With r2SCAN+rVV10, we obtain for Ta9RhSb2 (P-3c1, #165) a volume of 17.8 Å³ per atom. Calculations on SrCu4As2 (P4_2/mnm, #136) with DFT (r2SCAN) yield a volume of 16.3 Å³ per atom. When SrCu4As2 (R-3m) is measured, the volume is 17.08 Å³/atom (diffraction). With r2SCAN+rVV10, we obtain for BaCuSbSe3 (Pbam, #55) a volume of 28.0 Å³ per atom. With r2SCAN+rVV10, we obtain for Cs2Er2US6 (C2/m) a volume of 30.6 Å³ per atom. Calculations on Na3NdEr2S6 (C2/m, #12) with DFT (r2SCAN) yield a volume of 22.9 Å³ per atom. With SevenNet-l3i5 (machine-learned potential), we obtain for CdZnPb2Sb4 (I-4, #82) a volume of 36.4 Å³ per atom. Calculations on Pb2CdBr6 (P-31m, #162) (-0.5% strain applied along the [11-20] axis) with rev-vdW-DF2 yield a volume of 33.5 Å³ per atom. With DFT (r2SCAN), we obtain for Sr6N3H2I (P-3m1, #164) a volume of 22.2 Å³ per atom. Calculations on Li2ScRuO6 (Fm-3m, #225) with MS0 yield a volume of 11.9 Å³ per atom. Calculations on a configurationally random alloy of Ti0.25V0.75Au4 (I4/m, #87) with DFT (r2SCAN) yield a volume of 17.0 Å³ per atom. With DFT (r2SCAN), we obtain for Li2MgSi (P-43m, #215) a volume of 16.0 Å³ per atom. With DFT (PBEsol), we obtain for ScTaP (P4/nmm, #129) a volume of 16.9 Å³ per atom.